Calculated properties

TiAgCuAl intermetallic (P4mm)
functional: EAM (force field)
min. optical phonon freq. at Γ (imag. as negative): 106.5 1/cm

rock-salt MgO
functional: PBE
calculated bandgap energy: 4.49 eV
expt.: band gap 7.8 eV